Within r²SCAN+rVV10, MgZrCl6 (P-31c) is found to have a η of the EFG at Cl of 0.70, a Cl NQCC (absolute value) of 10.1 MHz and a highest NQR transition frequency for Cl of 5.44 MHz.
rhombohedral Br6Li2NaV (R3, rhombohedral) was studied in HSE06, where its maximum absolute site-projected moment within V spheres equals 1.85 μ_B.
triclinic C11H12N2O4S (P-1, triclinic) was studied in r²SCAN+rVV10, where its shortest C–H distance equals 1.08 Å, its shortest C–N distance equals 1.33 Å, its C–C nearest-neighbor distance equals 1.38 Å, its shortest C–O distance equals 1.38 Å and its shortest O–S distance equals 1.43 Å.
Within vdW-DF2, rhombohedral AsSb (R3m, rhombohedral) is found to have an a-axis lattice constant of 4.163 Å and a cell parameter along the c axis of 13.167 Å. When it is measured, a = 4.066, c = 10.889 Å (single crystal, 295 K, single-crystal X-ray diffraction).
Mg2Pd9Sb (P4/mmm) was studied in r²SCAN, where its R at λ = 450 nm equals 62 %, its R at λ = 550 nm equals 61 %, its R at λ = 633 nm equals 62 % and its R at λ = 650 nm equals 63 %.
Within r²SCAN+rVV10, cubic Ag3S4V (P-43m, cubic) is found to have an elastic modulus c11 of 52.9 GPa, an elastic modulus c12 of 14.1 GPa and an elastic modulus c44 of 5.1 GPa.
Within r²SCAN, triclinic KLi4NbO5 (P-1, triclinic) is found to have an electronic contribution to the dielectric constant of 3.23, an ionic dielectric constant of 8.28, a refr. index of 1.80, a Δn of 0.073, a reflectivity below the band gap of 0.081 and an optical polarizability of 12.1 Å³ per formula unit.
Conduction electrons in hexagonal Hg2INaO2 (P6_222, hexagonal) was studied in r²SCAN + spin-orbit coupling, where its S (900 K, doping 1e+18 cm⁻³) equals -547 μV/K, its S (900 K, doping 1e+19 cm⁻³) equals -350 μV/K and its S (900 K, doping 1e+20 cm⁻³) equals -166 μV/K.
monoclinic Lu5N6Sc (C2/m, monoclinic) was studied in HSE06 (remark: doubtful: it includes the strain energy of another functional's geometry), where its formation energy per atom equals -1.90 eV atom⁻¹.
Within vdW-DF3-opt2, Zr2S3Se (P-3m1) is found to have a computed bandgap of 0.54 eV.
Within the RPA on the spins' coupling (on r²SCAN+U's orbitals), tetragonal F5MnRb2 (P4/mmm, tetragonal) is found to have a RPA ferromagnetic stabilization energy of -31 meV per magnetic atom and a superexchange interaction via one bridging anion in the random-phase approximation of -15.6 meV.
triclinic C11H16Cl2N2OPdS (P-1, triclinic) was studied in r²SCAN+rVV10, where its Bader partial charge averaged over N sites equals -1.14 e, its Bader partial charge averaged over H sites equals 0.07 e, its Bader partial charge averaged over Pd sites equals 0.60 e, its Bader partial charge averaged over C sites equals 0.24 e, its Bader partial charge averaged over O sites equals -1.12 e and its Bader partial charge averaged over S sites equals 0.14 e.
Ti on Ta's site in T-YTaO4 (I41/a) (in the growth that favours it most) was studied in r²SCAN with HSE06 band edges (remark: further charges may be stable), where its defect formation energy of the +1 charge state for E_F at the valence band edge equals 0.53 eV, its defect formation energy of the -1 charge state for E_F at the valence band edge equals 2.71 eV and its defect formation energy of the -2 charge state for E_F at the valence band edge equals 8.05 eV.
Within strained cells' stresses (r²SCAN), monoclinic BrCLaN2 (P2_1/m, monoclinic) is found to have a longitudinal modulus used as AMSET input of 129 GPa.
Within r²SCAN + spin-orbit coupling, monoclinic CoPt3 (C2/m, monoclinic) is found to have an anisotropy constant K of 0.59 MJ/m³, a MCA energy of 0.21 meV per magnetic atom, a magnetic anisotropy field H_K of 2.4 T, a dimensionless magnetic hardness (κ) of 1.41, a theoretical maximum energy product of 75 kJ/m³ and a spin-only magnetisation of 0.61 T. In experiments on Co0.25Pt0.75 (alloy, disordered fcc, Fm-3m), the magnetic anisotropy constant is 0.25 MJ/m³ (perpendicular anisotropy energy, (111)-textured 200 Å-class film grown at 200 °C on Pt underlayer). In experiments on CoPt3 (Pm-3m), the saturation magnetisation is 0.377 T.
Ca2ZrTiN4 (P2/m) was studied in r²SCAN, where its elastic modulus c44 equals 125 GPa, its elastic modulus c55 equals 126 GPa, its elastic modulus c66 equals 141 GPa, its elastic modulus c15 equals -6.2 GPa, its elastic modulus c25 equals 5.3 GPa and its elastic modulus c35 equals -0.6 GPa.
monoclinic Cs2Se4Te (C2/m, monoclinic) was studied in r²SCAN+rVV10 shifted to the HSE06 gap, where its computed absorption threshold measured from the band-gap energy equals 0.24 eV, its direct optical absorption onset E_onset at 10 μm⁻¹ equals 2.16 eV, its absorption coefficient at 589 nm from direct transitions equals 8.0 per μm and its η_max of an ideal 0.5 μm thick solar cell (direct transitions only) equals 21.1 %.
triclinic K2MnP2S7 (P-1, triclinic) was studied in r²SCAN+rVV10, where its energy above the hull (EAH) equals 0.0 meV/atom, its cohesive energy equals 3.69 eV atom⁻¹ and its mass per unit volume equals 2.39 g/cm3.
Within r²SCAN+rVV10, hexagonal Ba2Bi2OZn2 (P6_3/mmc, hexagonal) (evaluated at temperature T = 300 K) is found to have a lattice contribution to the thermal conductivity along a within one grain of size 100 nm of 2.0 W/mK, a κ_L along b in a single 100 nm grain of 2.0 W/mK and an intragrain lattice thermal conductivity along c for a grain size of 100 nm of 1.7 W/mK.
Within r²SCAN, rhombohedral AsGaSZn (R3m, rhombohedral) (temperature: 300) is found to have a κ_ph ∥ c (300 K, BTE, r2SCAN) of 19.87 W/mK.
Pb2GeSn (Pmm2) (at 3 GPa) was studied in optB88-vdW, where its N(E) within ~0.2 eV of E_F equals 0.238 states/eV per atom.
Within MACE-MPA-0 (machine-learned potential), rhombohedral Al4CuIr (R-3m, rhombohedral) is found to have a second-order elastic constant C44 of 38.98 GPa, a Hill-averaged Poisson ratio of 0.324, a v_L (polycrystal) of 5.198 km s⁻¹, a shear sound speed (polycrystalline) of 2.652 km s⁻¹ and a Debye characteristic temperature from elastic data of 346.5 K.
Within r²SCAN, harmonic, hexagonal AuBPt3 (P-62m, hexagonal) is found to have an upper limit of the r2SCAN phonon spectrum of 635 cm-1, a DFT (r2SCAN) frequency of the lowest-lying period-doubling lattice mode (imaginary taken as negative) of 10 cm-1, a r2SCAN first phonon gap ω_top/ω_bottom (no gap = 1) of 1.95, an RMS displacement of Pt along one axis at 0 K (r2SCAN) of 0.03161 Å, a Pt-sublattice mean force constant at the r2SCAN level of 177 N/m and an RMS displacement of Pt along one axis at 298 K (r2SCAN) of 0.085 Å.
orthorhombic Li2Mn3O8Sn (Cmc2_1, orthorhombic) was studied in r²SCAN+U, where its V_zz(Sn) equals 7.96 ×10²¹ V/m² and its η of the EFG at Sn equals 0.33.